formula	symmetry	system	experimental value	method	remark	result
B$_{61}$C$_{31}$N$_{8}$ glass (ρ = 1.539 g/cm³)	-	-	-	r2SCAN+rVV10	a learned potential made the glass	vibrational contribution to the entropy at room temperature 1.066 k_B per atom; zero-point energy 129 meV/atom
Ba$_{3}$AgAu$_{2}$	Cmmm	-	-	r2SCAN	-	energy above the convex hull 33 meV/atom; atomization energy per atom 3.22 eV per atom; density of states at the Fermi energy 0.87 per eV per atom; γ$_{bare}$ 12.36 mJ/(mol K²); calculated density 7.84 g/cc; heat of formation with spin-orbit effects included -0.577 eV per atom
HgPtBr$_{5}$	C2/c	-	-	r2SCAN+rVV10	-	energy above the convex hull 24 meV/atom; atomization energy per atom 2.43 eV per atom; density of states at the Fermi energy 0.06 per eV per atom; γ$_{bare}$ 1.05 mJ/(mol K²); calculated density 6.70 g/cc; heat of formation with spin-orbit effects included -0.384 eV per atom
Sr2Ag3AuZn4	P-4m2	-	-	r2SCAN	-	energy above the convex hull 50 meV/atom; atomization energy per atom 2.44 eV per atom; density of states at the Fermi energy 0.45 per eV per atom; γ$_{bare}$ 10.6 mJ/(mol K²); calculated density 7.36 g/cc; heat of formation with spin-orbit effects included -0.288 eV per atom
ErCoSi	P4/nmm	-	-	PBEsol+DMFT	-	Sommerfeld coefficient γ 9.084 mJ/(mol K²)
Zr$_{3}$Ni$_{4}$Ge$_{4}$	Immm	biaxial ε$_{∥}$ = -2.4%, (001) plane	-	PBEsol+DMFT	-	Sommerfeld coefficient γ 13.46 mJ/(mol K²)
Zn$_{8}$Ti$_{7}$SiN$_{16}$	P1	-	-	a learned potential, harmonic, on a structure that the potential relaxed and DFT didn't	-	ω$_{upper}$/ω$_{lower}$ of the lowest phonon gap (MLIP, 1 if none) 1.03; MLIP zero-point energy E$_{ZPE}$ 75.4 meV/atom; S$_{vib}$ (298 K, MLIP) 554 J/(mol K)
NiPt	R-3m	-	NiPt (P4/mmm): formation enthalpy -19 kJ/mol (298 K, calorimetry); Pt0.5Ni0.5 (alloy, disordered fcc, Fm-3m): Sommerfeld coefficient 12.81 mJ/(mol K²) (polycrystal, disordered, low-temperature specific heat)	r2SCAN	-	energy above the convex hull 20 meV/atom; atomization energy per atom 5.28 eV per atom; density of states at the Fermi energy 0.61 per eV per atom; γ$_{bare}$ 2.88 mJ/(mol K²); calculated density 15.74 g/cc; heat of formation with spin-orbit effects included -0.105 eV per atom
Sc$_{2}$NiPtSb$_{2}$	P$\bar{4}$m2	-	-	r2SCAN	-	average linear CTE at room temperature 9.309 ppm/°C; Gruneisen gamma at room temperature 1.696; constant-pressure heat capacity (Cp) at room temperature 142.74 J/(mol K); entropy at 298.15 K 195.30 J/(mol K)
AuAgS$_{4}$	P2/c	-	-	PET-OMAD-S (machine-learned potential)	-	lowest optical-branch frequency at the BZ center (negative for an imaginary mode) 51.87 1/cm; average linear CTE at room temperature 18.52 ppm/°C; Gruneisen gamma at room temperature 1.085; constant-pressure heat capacity (Cp) at room temperature 138.00 J/(mol K); entropy at 298.15 K 198.72 J/(mol K)
BaMg$_{2}$O$_{3}$	Immm	-	-	r2SCAN	-	lowest optical-branch frequency at the BZ center (negative for an imaginary mode) 112.0 1/cm; average linear CTE at room temperature 10.57 ppm/°C; Gruneisen gamma at room temperature 1.496; constant-pressure heat capacity (Cp) at room temperature 121.20 J/(mol K); entropy at 298.15 K 120.96 J/(mol K)
Ba$_{2}$TaNbO$_{6}$	Fm$\bar{3}$m	-	-	PBEsol	-	average linear CTE at room temperature 6.468 ppm/°C; Gruneisen gamma at room temperature 1.474; constant-pressure heat capacity (Cp) at room temperature 206.1 J/(mol K); entropy at 298.15 K 226.2 J/(mol K)
AlSiAsS	P3m1	-	-	r2SCAN+rVV10	-	S$_{vib}$ at 50 K 8.8 J/(mol K); S$_{vib}$ at 100 K 28.8 J/(mol K); S$_{vib}$ at 200 K 68.4 J/(mol K); S$_{vib}$ at 298 K 100.0 J/(mol K); S$_{vib}$ at 600 K 164.0 J/(mol K); S$_{vib}$ at 1000 K 213.6 J/(mol K)
Be$_{3}$Mn$_{4}$Ge$_{3}$O$_{12}$S	P$\bar{4}$3n	-	-	r2SCAN+U	-	isochoric heat capacity C$_{V}$ at T = 50 K 60 J/(mol K); isochoric heat capacity C$_{V}$ at T = 100 K 166 J/(mol K); isochoric heat capacity C$_{V}$ at T = 200 K 308 J/(mol K); isochoric heat capacity C$_{V}$ at T = 298 K 400 J/(mol K); isochoric heat capacity C$_{V}$ at T = 600 K 515 J/(mol K); isochoric heat capacity C$_{V}$ at T = 1000 K 550 J/(mol K)
ScCo2Al	Fm-3m	-	-	PBEsol+DMFT	-	Sommerfeld coefficient γ 1.232 mJ/(mol K²)
V$_{2}$AgTe$_{4}$	P3m1	-	-	PBEsol+DMFT	-	Sommerfeld coefficient γ 36.883 mJ/(mol K²)